r²SCAN run on Cs3F9Hg2 in P-3m1 finished: effective mass of electrons = 2.20 m_e
GGA-PBEsol run on CrPt5 in P4/mmm finished: magnetic moment = 0.07 Bohr magnetons per atom
r²SCAN run on Ni7W in I4/mmm, on the lattice of WPd7 finished: mean nearest-neighbour (NN) spacing = 2.657 angstrom, average Ni-site bond length (12 nearest neighbors) = 2.786 angstrom
r²SCAN+rVV10 run on Ca2Ga2O2Se3 in P-3m1 finished: vibrational free energy F_vib at T = 50 K = 41 meV/atom, vibrational free energy F_vib at T = 100 K = 38 meV/atom, vibrational free energy F_vib at T = 200 K = 22 meV/atom, vibrational free energy F_vib at T = 298 K = -3 meV/atom, vibrational free energy F_vib at T = 600 K = -123 meV/atom, vibrational free energy F_vib at T = 1000 K = -340 meV/atom
r²SCAN run on AlCaHSi in P3m1, at 600 K finished: lattice contribution to the thermal conductivity parallel to a = 4.2 W/m·K, LTC along the b-axis = 4.2 W/m·K
r²SCAN with HSE06 band edges run on diamond cubic silicon in Fd-3m, substitutional Se dopant, in the growth that favours it most (remark: further charges may be stable) finished: E_f(q = +2, EF = E_VBM) = 0.97 eV, E_f(q = +1, EF = E_VBM) = 1.40 eV, E_f(q = 0, EF = E_VBM) = 2.27 eV
DD-PBE0 run on CdS4Zn3 in Cm finished: theoretical largest gap near EF = 3.068 eV, theoretical occupied-unoccupied gap = 3.068 eV; vs experiment: Cd0.25Zn0.75S (alloy, P63mc): band gap = 3.2 eV (film, optical absorption)
r²SCAN run on BaMn2As2 (barium manganese arsenide) in I4/mmm, at 300 K finished: force from third-order IFCs as % of that from second-order IFCs at classical thermal displacements = 20, percentage contribution of four-phonon processes to the scattering of heat-carrying phonons = 14, wave-like tunneling share of κL in percent = 2
r²SCAN run on (10-10)-oriented In3Ni2Sc3 surface in P-62m, no spin finished: work function φ = 4.03 eV
r²SCAN+rVV10 run on cubic TiCoSb(110) covered by monoclinic Gd3BiO3(100) finished: interfacial work of separation = 2.05 J/m², minimum distance across the interface d_min = 1.94 angstrom, interface dipole potential = -1.31 eV
r²SCAN run on La2MnS5Sc in Cmc2_1 finished: avg. Bader charge (La) = 1.84 e, avg. Bader charge (Mn) = 1.14 e, avg. Bader charge (Sc) = 1.78 e, avg. Bader charge (S) = -1.32 e
r²SCAN + spin-orbit coupling run on Cs2PtSeTe in Imm2 finished: valence-band spin splitting = 4 meV, valence-band linear Rashba/Dresselhaus spin-splitting coefficient = 0.09 eV Å, spin-splitting energy ΔE (CB) = 62 meV
r²SCAN+rVV10 run on C17H14O7 in P-1 finished: C 2p PDOS per atom integrated over occupied states = 2.5, centre of gravity of the occupied C 2p states with respect to the top of the valence band = -5.80 eV, H 1s PDOS per atom integrated over occupied states = 0.6, centre of gravity of the occupied H 1s states with respect to the top of the valence band = -6.43 eV, O 2p PDOS per atom integrated over occupied states = 4.3, centre of gravity of the occupied O 2p states with respect to the top of the valence band = -5.34 eV
r²SCAN+rVV10 run on Sc6Sn2BiTe3 in C2/m finished: imaginary part of the interband dielectric function at 3 eV = 10, imaginary part of the interband dielectric function at 5 eV = 8.1
r²SCAN run on Ca2In in Cmcm (remark: doubtful) finished: density of states N(E) averaged over approximately EF ± 0.2 eV = 0.692 states/eV per atom
PET-MAD-S 1.6 (machine-learned potential) run on As2Li3Y in P-3m1 finished: c44 = 45.27 GPa, Poisson's ratio from the Hill-averaged bulk and shear moduli = 0.189, polycrystalline longitudinal sound velocity = 5.271 km/s, polycrystalline shear wave velocity = 3.264 km/s, elastic-constant Debye temperature TD = 412.9 K
r²SCAN+U run on LiCoP2O7 in P1 finished: effective electron mass along a direction 9° from [010] = 8.2 m_e, electron effective mass in a direction tilted 4 degrees from the c axis = 11 m_e
r²SCAN run on WRu2Ir in Cmcm finished: W-site Vzz = -7.76 ×10²¹ V/m², W-site field-gradient asymmetry parameter = 0.00, Ru-site Vzz = -4.32 ×10²¹ V/m², unsigned quadrupole coupling constant (QCC) of Ru = 48.0 MHz, frequency of the uppermost Ru NQR line = 14.4 MHz
r²SCAN run on CsBiUO6 in Imma, (013) surface (remark: may be polar) finished: surface formation energy = 0.68 J/m²
r²SCAN run on CoIrS4 in P2_1/c finished: (ρλ)_max (worst transport axis) = 116 ×10⁻¹⁶ Ω m², spin polarization of the current = 38 %
Eliashberg theory (on r²SCAN's linear response, with PBEsol's spin-orbit correction) run on CuIrLa in Imma finished: r2SCAN electronic specific heat coefficient γ, including any spin-orbit correction = 4.52 mJ/(mol K²), anisotropic Eliashberg Tc (r2SCAN, with any spin-orbit correction) = 0.4 K, electron-phonon interaction constant λ = 0.44, superconducting transition temperature from isotropic Eliashberg theory = 0.3 K, clean-limit λL (r2SCAN, SOC-corrected where applicable) = 86 nm, clean-limit coherence length (r2SCAN, with any SOC correction) = 992 nm
r²SCAN+rVV10 run on Cu2Te4W in I-42m finished: ab-plane effective electron mass = 1.2 m_e, electron effective mass along [001] = 0.99 m_e
r²SCAN run on Ag5Au3Si2 in Cm finished: average volume per atom = 18.1 A^3/atom
r²SCAN run on C4CaLa in C2/m finished: average Bader volume of Ca = 13.1 Å3, average Bader volume of La = 20.4 Å3, average Bader volume of C = 16.3 Å3